Calculated properties

compound & space group & system & expt. & method & remark & result \\
\hline
SrAgBiSe$_{3}$ & No. 11 & - & - & r2SCAN+rVV10 & - & volume per atom 27.0 A^3/atom \\
NbP & No. 109 & isolated Ru impurity & - & r²SCAN & it replaces Nb; with a chemical potential of -2.11 eV for the replaced atom & ΔH$_{sol}$ (elemental solute reference) -0.08 eV \\
C$_{6}$Al$_{2}$Cl$_{10}$N$_{2}$S$_{4}$ & No. 2 & at 1 GPa & C6Al2Cl10N2S4 (P-1) at ambient pressure: volume 22.63 Å³/atom (293 K, diffraction) & r2SCAN+D4 & - & volume per atom 20.6 A^3/atom \\
HgZn$_{5}$Te$_{6}$ & No. 21 & - & - & r2SCANh & - & theoretical E$_{gap}$ 1.80 eV \\
Li$_{3}$PuTi$_{2}$Se$_{6}$ & No. 12 & - & - & r²SCAN & - & ΔH$_{f}$ -1.50 eV atom⁻¹ \\
C8H8O2 & P21/c & Cl on O's site, site 4e at 0.11 0.05 0.87 & - & r2SCAN+rVV10 with HSE06 band edges & further charges may be stable & zero-phonon line for hole capture in charge state 0 2.06 eV; relaxation energy for hole capture in charge state 0 0.32 eV; mean phonon energy E$_{ph}$ for capture of a hole by the 0 charge state 124 meV; PL band maximum ħω_max for radiative capture of a VBM hole in charge state 0 1.74 eV; FWHM at 300 K of the luminescence from hole capture by a centre of charge 0 0.47 eV \\
Ti$_{2}$CoAg & No. 123 & - & - & r²SCAN & - & optical dielectric constant (real part, 633 nm) -0.10; imaginary part of the relative permittivity at 633 nm 17 \\
CuC2N3 & Cmcm & - & highest zone-centre phonon 2294 cm⁻¹ (powder, Raman and infrared spectroscopy) & vdW-DF3-opt1 & doubtful: it relaxed to a cell whose proportions differ from the given one's by over 8%; without LO-TO splitting & highest optical phonon frequency at Γ 2384 1/cm \\
SbAsTe$_{3}$ & No. 12 & - & - & r2SCAN+SOC & The undoped crystal's own electrons and holes change the coefficient by 10 μV/K or more up to 10¹⁸ per cm³ at 300 K, up to 10¹⁹ at 600 K and up to 10²⁰ at 900 K, and the second set's often at heavier doping and lower temperature too. Those values, of which some even have their sign reversed, hang on the gap, and on giving electrons and holes the same relaxation time. r2SCAN usually makes a gap too narrow. HSE06 gives these bands a gap of 0.35 eV & undoped thermopower S at 300 K with relaxation time inversely proportional to the DOS 208 μV K⁻¹; undoped thermopower S at 600 K with relaxation time inversely proportional to the DOS 6 μV K⁻¹; undoped thermopower S at 900 K with relaxation time inversely proportional to the DOS -52 μV K⁻¹ \\
Tl$_{2}$OsBr$_{4}$Cl$_{2}$ & No. 12 & - & - & r2SCAN+rVV10 & - & Néel temperature 62 K; mean-field transition temperature T$_{MF}$ 83 K; Curie–Weiss temperature -104 K; magnon bandwidth W 24 meV; maximum spin-wave velocity 17 km s⁻¹; slowest magnon speed 12 km s⁻¹ \\
K2Hf3O6(O2) & C2/m & - & - & HSE06 & - & ΔH$_{f}$ -2.85 eV atom⁻¹ \\
K$_{2}$PtF$_{6}$ & No. 164 & - & - & r²SCAN & - & mean Bader charge on potassium atoms 0.92 e; mean Bader charge on platinum atoms 2.00 e; mean Bader charge on fluorine atoms -0.64 e \\
YAuSi & No. 194 & Y 3d5/2 core level & - & HSE06 & - & E$_{B}$ referred to the Fermi level 155.58 eV \\
Ta$_{3}$IrAl$_{2}$C & No. 227 & - & - & r²SCAN & - & electronic density of states N(E$_{F}$) with SO coupling 0.32 per eV per atom; E$_{coh}$ (SOC) 7.07 eV atom⁻¹ \\
Ag$_{3}$MoBr$_{2}$Cl$_{6}$ & No. 12 & - & - & r2SCAN+U+rVV10 & - & N(E$_{F}$) 0.19 per eV per atom \\
KMnBr$_{2}$F & No. 123 & - & - & r2SCAN+SOC & - & MCA constant 0.23 MJ/m³; MAE 0.17 meV per magnetic atom \\